[measured] PdAs2 (cubic, Pa-3, Z = 4): unit-cell volume = 214.1 Å³
[measured] ZrAl3 (I4/mmm, 16 atoms per cell, diffraction): unit-cell volume = 276.2 Å³